| Formula | Space group | System | observed | Functional | Result |
|---|---|---|---|---|---|
| WIr3 | Pm-3m | - | WIr3 (P63/mmc): volume 14.35 Å³/atom (diffraction) | MACE-MPA-0 (machine-learned potential) | volume per atom 14.7 Å³ per atom |
| orthorhombic Ag2SO4 | Fddd | - | - | r²SCAN | occupation n_4d per Ag atom 9.9; band center ε_4d − E_VBM of occupied Ag states -1.75 eV; occupation n_3p per S atom 1.2; band center ε_3p − E_VBM of occupied S states -7.50 eV; occupation n_2p per O atom 4.9; band center ε_2p − E_VBM of occupied O states -4.37 eV |
| Hf2NbC2 | C2/c, monoclinic | - | - | r²SCAN | computed electronic band gap 0.00 eV |
| CdCN2 | R-3m | -0.8% biaxial strain in the (0001) plane | - | HSE | ε_⊥ (normal to the (0001) plane) 0.476 % |